crystal; symmetry; case; functional; remark; result; experiment
MgSb; Pnma, orthorhombic; -; r²SCAN+rVV10; -; nearest neighbours (Mg–Sb) 2.83 Å; -
MgRu2As2; I4/mmm; -; r2SCAN; -; "shear modulus 39.3 GPa; Young's modulus 108 GPa; Poisson ratio 0.37; density 7.36 g/cm³; hydrostatic bulk modulus 136 GPa; universal anisotropy index 3.1"; -
orthorhombic ZnGeN2; Pna21; +2% uniaxial strain along [100]; PBEsol; -; volume 11.4 Å³ per atom; unstrained ZnGeN2 (Pna21): volume = 11.40 Å³/atom (diffraction)
tetragonal InGaAs2(112) [zincblende (110)] covered by hexagonal MgB2(10-10); -; -; r²SCAN+rVV10; this method failed a lab check: work of separation; work of separation 1.70 J/m²; -